HSE06@PBE gives HP3-SiS2 (-4.5% biaxial strain in the (001) plane, other dimensions held) a calculated energy band gap of 3.45 eV.

Experiment gives CuFeO2 (R-3m) an ordered moment of 4.4 μB (delafosite, for Fe) and a saturation moment per atom of 1.25 μB (delafossite, rhombohedral, powder, in a saturating field, 8 K, pulsed-field magnetization). r²SCAN+rVV10 gives delafossite CuFeO2 (#166) a site magnetic moment (max.) of 3.85 μ_B, a magnetisation μ0M of 0.00 T and an E(lowest non-FM order) − E(FM) of -35 meV per magnetic atom.